Computed values

compound; space group; expt.; functional; result
orthorhombic Nb2ZrC2; Immm, #71; -; r²SCAN; "plasma energy (a) 4.9 eV; plasma energy (b) 4.5 eV; plasma energy (c) 2.6 eV"
tetragonal Rh2LaB2C; I4/mmm, #139; -; r²SCAN; "plasma energy (a) 4.8 eV; plasma energy (c) 3.6 eV"
tetragonal Mo7Nb; P4/mmm, #123; -; r²SCAN; "plasma energy 6.7 eV; root mean square Fermi speed 0.80 ×10⁶ m/s; coupling weighted logarithmic mean phonon energy 23 meV; coupling weighted root mean square phonon energy 25 meV; lambda times mean square phonon energy 160 meV²; phonon energy below which half of lambda lies 25 meV"
V2CP MAX phase; P6_3/mmc, #194; -; r²SCAN; "plasma energy (a) 3.8 eV; plasma energy (c) 4.8 eV"
rhombohedral Al7Au3Tm; R-3c, #167; -; r²SCAN; "plasma energy (a) 4.1 eV; plasma energy (c) 2.4 eV"
cubic Al2IrRh; Fm-3m, #225; -; PBEsol with spin–orbit coupling; "plasma energy 4.4 eV; root mean square Fermi speed 0.51 ×10⁶ m/s; states of both spins at Fermi level 0.38 per eV per atom; electron phonon coupling lambda 0.19; transport electron phonon coupling 0.15; phonon energy below which half of the transport coupling lies 19 meV"
hexagonal Cu2La2GeSi; P-6m2, #187; -; r²SCAN; "plasma energy 2.1 eV; root mean square Fermi speed 0.39 ×10⁶ m/s; coupling weighted logarithmic mean phonon energy 13 meV; coupling weighted root mean square phonon energy 16 meV; lambda times mean square phonon energy 57 meV²; phonon energy below which half of lambda lies 13 meV"
trigonal V8Nb3Ti; P3m1, #156; -; r²SCAN; "plasma energy (a) 2.5 eV; plasma energy (c) 2.3 eV"
hexagonal Sn3PdRh2Y3; P-62m, #189; -; r²SCAN; "plasma energy 3.5 eV; root mean square Fermi speed 0.51 ×10⁶ m/s; coupling weighted logarithmic mean phonon energy 11 meV; coupling weighted root mean square phonon energy 14 meV; lambda times mean square phonon energy 58 meV²; phonon energy below which half of lambda lies 13 meV"
tetragonal InAu2Pd5; I4/mmm, #139; -; PBEsol with spin–orbit coupling; "plasma energy 3.8 eV; root mean square Fermi speed 0.41 ×10⁶ m/s; coupling weighted logarithmic mean phonon energy 11 meV; coupling weighted root mean square phonon energy 14 meV; lambda times mean square phonon energy 25 meV²; phonon energy below which half of lambda lies 12 meV"
1T-iridium ditelluride; -; plasma energy = 4.84 eV (roughly, in the basal plane, at 300 K, by optical reflectance, on a single crystal); PBEsol with spin–orbit coupling; "plasma energy 4.6 eV; root mean square Fermi speed 0.56 ×10⁶ m/s; states of both spins at Fermi level 0.60 per eV per atom; electron phonon coupling lambda 0.69; transport electron phonon coupling 0.68; phonon energy below which half of the transport coupling lies 11 meV"
hexagonal hafnium (Hf); P6_3/mmc, #194; -; PBEsol with spin–orbit coupling; "plasma energy (a) 5.1 eV; plasma energy (c) 3.8 eV"
orthorhombic In2PdLa; Cmcm, #63; -; r²SCAN; "plasma energy 3.3 eV; root mean square Fermi speed 0.34 ×10⁶ m/s; coupling weighted logarithmic mean phonon energy 8.5 meV; coupling weighted root mean square phonon energy 10 meV; lambda times mean square phonon energy 80 meV²; phonon energy below which half of lambda lies 8.8 meV"
tetragonal Al6AuSr; P4/mmm, #123; -; PBEsol with spin–orbit coupling; "plasma energy (a) 4.4 eV; plasma energy (c) 3.6 eV"
tetragonal In2Hg2Sr; I4/mmm, #139; -; r²SCAN; "plasma energy 5.8 eV; root mean square Fermi speed 0.98 ×10⁶ m/s; states of both spins at Fermi level 0.37 per eV per atom; electron phonon coupling lambda 0.61; transport electron phonon coupling 0.59; phonon energy below which half of the transport coupling lies 4.4 meV"
tetragonal iridium oxide (IrO2); P4_2/mnm, #136; -; PBEsol with spin–orbit coupling; "plasma energy 3.3 eV; root mean square Fermi speed 0.31 ×10⁶ m/s; coupling weighted logarithmic mean phonon energy 47 meV; coupling weighted root mean square phonon energy 62 meV; lambda times mean square phonon energy 690 meV²; phonon energy below which half of lambda lies 47 meV"
MoRu7; P-6m2; -; r²SCAN; "plasma energy 6.2 eV; root mean square Fermi speed 0.49 ×10⁶ m/s; states of both spins at Fermi level 0.84 per eV per atom; electron phonon coupling lambda 0.54; transport electron phonon coupling 0.50; phonon energy below which half of the transport coupling lies 24 meV"
Fe15Ni; Pm-3m; -; PBEsol; "plasma energy (carriers by spin, majority) 3.7 eV; states at Fermi level (carriers by spin, majority) 0.72 per eV per atom; electron phonon coupling lambda (carriers by spin, majority) 0.34; transport electron phonon coupling (carriers by spin, majority) 0.34; plasma energy (carriers by spin, minority) 2.6 eV; states at Fermi level (carriers by spin, minority) 0.47 per eV per atom"
orthorhombic PtHoSi; Pnma, #62; -; r²SCAN; "plasma energy 4.2 eV; root mean square Fermi speed 0.56 ×10⁶ m/s; coupling weighted logarithmic mean phonon energy 13 meV; coupling weighted root mean square phonon energy 18 meV; lambda times mean square phonon energy 150 meV²; phonon energy below which half of lambda lies 12 meV"
Mg2Pt5B; I4mm; -; r²SCAN; "plasma energy 4.3 eV; root mean square Fermi speed 0.55 ×10⁶ m/s; coupling weighted logarithmic mean phonon energy 12 meV; coupling weighted root mean square phonon energy 22 meV; lambda times mean square phonon energy 100 meV²; phonon energy below which half of lambda lies 10 meV"
tetragonal IrBaGe3; I4mm, #107; -; PBEsol with spin–orbit coupling; "plasma energy 3.8 eV; root mean square Fermi speed 0.57 ×10⁶ m/s; states of both spins at Fermi level 0.34 per eV per atom; electron phonon coupling lambda 0.36; transport electron phonon coupling 0.34; phonon energy below which half of the transport coupling lies 14 meV"
CaCoIrSi2; I-4m2; -; PBEsol with spin–orbit coupling; "plasma energy (a) 3.8 eV; plasma energy (c) 4.8 eV"
orthorhombic Nb3SiC; Cmcm, #63; -; r²SCAN; "plasma energy 3.6 eV; root mean square Fermi speed 0.41 ×10⁶ m/s; coupling weighted logarithmic mean phonon energy 25 meV; coupling weighted root mean square phonon energy 34 meV; lambda times mean square phonon energy 530 meV²; phonon energy below which half of lambda lies 23 meV"
ZrTa2Al4; I4/mmm; -; r²SCAN; "plasma energy (a) 2.1 eV; plasma energy (c) 2.3 eV"